First-principles data

formula & space group & case & method & remark & result & measured \\
\hline
VTaSi2 & P-6m2 & - & DFT (PBEsol) & - & average vF 2.842 10⁵ m/s; intraband plasma frequency ωp (isotropic average) 3.588 eV; ħω_p,ab 3.138 eV; bare c-axis plasma frequency ωp,c 4.352 eV; product of resistivity and electron mean free path, averaged over directions 14.14 10⁻¹⁶ Ω m²; ρ0λ within the basal plane 17.76 10⁻¹⁶ Ω m² & - \\
AlCu & R3̄m, #166 & - & DFT (LDA) & doubtful & average vF 7.809 10⁵ m/s & - \\
ZrS & P4/nmm, #129 & [100]–[001] shear strain: +4.5% & DFT (PBEsol) & doubtful & average vF 5.088 10⁵ m/s & - \\
ordered Ta₀.₅Nb₀.₅P & P4/mmm, #123 & - & DFT (r2SCAN) & doubtful & average vF 6.586 10⁵ m/s & - \\
hexagonal close-packed Re & - & biaxially strained by +2.4% in the (0001) plane & DFT (PBEsol) & doubtful & average vF 4.488 10⁵ m/s & - \\
hcp Zn & - & biaxially strained by +2.4% in the (0001) plane & DFT (r2SCAN) & doubtful & average vF 12.73 10⁵ m/s & - \\
PtAl & Pm3̄m, #221 & constrained to the ScPt lattice & DFT (PBE) & doubtful & average vF 9.207 10⁵ m/s & - \\
CsCl-type AgLi & - & - & LDA (VWN) & doubtful & average vF 9.833 10⁵ m/s & - \\
L11 PtCu & R-3m & - & DFT (PBEsol) & - & average vF 7.469 10⁵ m/s; intraband plasma frequency ωp (isotropic average) 7.019 eV; ħω_p,ab 7.838 eV; bare c-axis plasma frequency ωp,c 4.992 eV; product of resistivity and electron mean free path, averaged over directions 8.250 10⁻¹⁶ Ω m²; ρ0λ within the basal plane 6.765 10⁻¹⁶ Ω m² & - \\
AgSn & Pm-3m & - & r²SCAN+D3(BJ) & doubtful & average vF 12.82 10⁵ m/s & - \\
cubic ReO3 & Pm-3m & -2.25% uniaxial strain along [110] & DFT (PBEsol) & - & average vF 8.776 10⁵ m/s; intraband plasma frequency ωp (isotropic average) 5.861 eV; product of resistivity and electron mean free path, averaged over directions 12.85 10⁻¹⁶ Ω m²; strain energy Es 4.857 meV per atom; uniaxial stress (tension positive) -5.242 GPa & ReO3 (Pm-3m): plasma energy 5.5 eV (by Drude analysis of optical data, on a bulk sample) \\
NaCl-type ZnSe & - & - & PBE+D3(BJ) & - & average vF 4.880 10⁵ m/s & - \\
SnK & Cmcm, #63 & - & DFT (r2SCAN) & doubtful & average vF 4.434 10⁵ m/s & - \\
AuCu3-type ScIn3 & Pm-3m & - & DFT (PBE) & doubtful & average vF 6.183 10⁵ m/s & - \\
SnCdSe₂ & P4̄m2, #115 & constrained to the CdZnSe₂ lattice & DFT (PBEsol) & - & average vF 3.752 10⁵ m/s & - \\
SnNa & P4/mmm, #123 & - & DFT (PBEsol) & - & average vF 9.918 10⁵ m/s; G_VRH 20.06 GPa; Hill Young's modulus EH 49.99 GPa; c11 70.06 GPa; c12 16.91 GPa; c13 15.94 GPa & - \\